Laboratory data

Experiments find that Cr2Ge2Te6 (trigonal, R-3, hexagonal axes, 30 atoms per cell) has a cell volume of 831 Å³.
Experiments find that K2TeO4 (Pnma, 28 atoms per cell, diffraction) has a cell volume of 518 Å³.
Experiment gives Li (Fm-3m, 4 atoms per cell, polycrystal, 77 K, X-ray diffraction) a cell volume of 86 Å³.
Experiment gives Rb2PtC4N4 (Imma, Z = 4, diffraction) a cell volume of 928 Å³.
Experiment gives BaTiO3 (hexagonal, P63/mmc, 30 atoms per cell) a cell volume of 401 Å³.
Experiment gives As3Pb5ClO12 (P63/m, 42 atoms per cell, diffraction) a cell volume of 670 Å³.
Experiments find that LiH3CO3 (Pna21, Z = 4, X-ray diffraction) has a cell volume of 316 Å³.
Experiment gives Si5H8Cl4 (I-4, Z = 2, 150 K, diffraction) a cell volume of 593 Å³.
Experiment gives TiSi2 (Fddd, Z = 8, quoted from Rosenkranz and Frommeyer) a cell volume of 339 Å³.
Experiments find that DyNiIn (P-62m, Z = 3, polycrystal, powder XRD) has a cell volume of 182 Å³.
Experiments find that Cs2U2W2O13 (P-1, Z = 2, 298 K, diffraction) has a cell volume of 708 Å³.
Experiment gives N2 (hcp (A3), P63/mmc, Z = 2) a cell volume of 94 Å³.
Experiments find that TlSbTe2 (F5_1, R-3m, hexagonal axes, Z = 3) has a cell volume of 396 Å³.
Experiment gives BaGd2CuO5 (Pnma, Z = 4, diffraction) a cell volume of 510 Å³.
Experiment gives LiCu3TiTe4 (P-43m, 9 atoms per cell, single crystal, 293 K, single-crystal X-ray diffraction) a cell volume of 214 Å³.
Experiment gives Ti(FeGe)6 (P6/mmm, Z = 1, powder X-ray diffraction) a cell volume of 176 Å³.